Computed values

compound & symmetry & system & theory & remark & result & lab value \\
\hline
CCaLa2 & P-3m1 & (10-10) surface, outermost layer La, subsurface CaC & DFT (r2SCAN) & - & outer atoms move out from slab middle (La) -0.13 Å & - \\
CuPt4Ta3 & Pmmm & - & MACE-MPA-0 (machine-learned potential) & - & energy of formation -0.51 eV/atom & - \\
Fe2RhO6 & P42/mnm & - & r2SCAN+U & - & field gradient Vzz (Fe) 2.31 ×10²¹ V/m²; field gradient's asymmetry (Fe) 0.88; field gradient Vzz (Rh) -5.97 ×10²¹ V/m²; field gradient's asymmetry (Rh) 0.29 & - \\
Fe4MgTi & F-43m & - & DFT (PBEsol) & doubtful & bulk modulus 165 GPa & - \\
Bi2S3 & C2/m & - & r2SCAN+rVV10 & - & elastic constant (C46) 0.1 GPa & - \\
C16H24N2NiO10S2 & P-1 & - & r2SCAN+rVV10 & - & net moment 0.04 μB/atom & - \\
GeO2 & P3121 & Mn migration by the interstitial mechanism, α-quartz, charge +2, unpaired electrons: 5 & hybrid DFT (HSE06) & - & migration barrier (along [0 0 1]) 0.12 eV & - \\
YPdAl3 & Pnma & - & DFT (r2SCAN) & - & interband ε2 (0.5 eV) 65; interband ε2 (0.75 eV) 43; interband ε2 (1 eV) 28; interband ε2 (1.25 eV) 24; interband ε2 (1.5 eV) 21; interband ε2 (2 eV) 21 & - \\
Li2BeSiTe4 & I-4 & - & r2SCAN+rVV10 shifted to the HSE06 gap & - & refractive index at long wavelengths 2.55; electronic permittivity 6.52; refractive index at 589 nm 2.78; birefringence at long wavelengths 0.017; birefringence at 589 nm 0.038; onset of direct absorption at 1 per μm 2.86 eV & - \\
In3MnO6 & R-3 & - & r2SCAN+U and HSE06 & - & strongest infrared line 349 cm-1; strongest infrared line's intensity 1030 km/mol; total infrared intensity 7246 km/mol; highest polar longitudinal frequency 663 cm-1 & - \\
InMgPt & P-62m & - & DFT (r2SCAN) & metallic, and in good metals electrons carry most of the heat & bulk over shear modulus 3.48; longitudinal sound speed 3.58 km/s; transverse sound speed 1.63 km/s; mean sound speed 1.84 km/s; Debye temperature 205 K; minimum lattice thermal conductivity 0.53 W/(m K) & - \\
zinc-blende aluminum antimonide & - & -3% uniaxial strain along [111] & DFT (PBEsol) & without LO-TO splitting & top optical phonon 321 cm-1 & unstrained AlSb (F-43m): highest zone-centre phonon 319 cm⁻¹ (infrared reststrahlen reflectivity) \\